When ThO2 (Fm-3m) (temperature: 300) is calculated with PET-OMat, anharmonic (SCPH), at 300 K, on a structure that the potential relaxed and DFT didn't, the volume at 300 K by SCPH in a learned potential is 14.94 Å³ per atom and the vibrational entropy at 300 K by SCPH in a learned potential is 68.1 J/(mol K). In the lab, it shows a volume of 14.57 Å³/atom (diffraction) and a standard entropy of 15.59 cal/(mol K) (face-centered cubic, 298 K).

When CsMgAlF$_6$ (Imma) (temperature: 300) is calculated with PET-MAD, anharmonic (SCPH), at 300 K, on a structure that the potential relaxed and DFT didn't, the volume at 300 K by SCPH in a learned potential is 14.38 Å³ per atom and the vibrational entropy at 300 K by SCPH in a learned potential is 210.6 J/(mol K).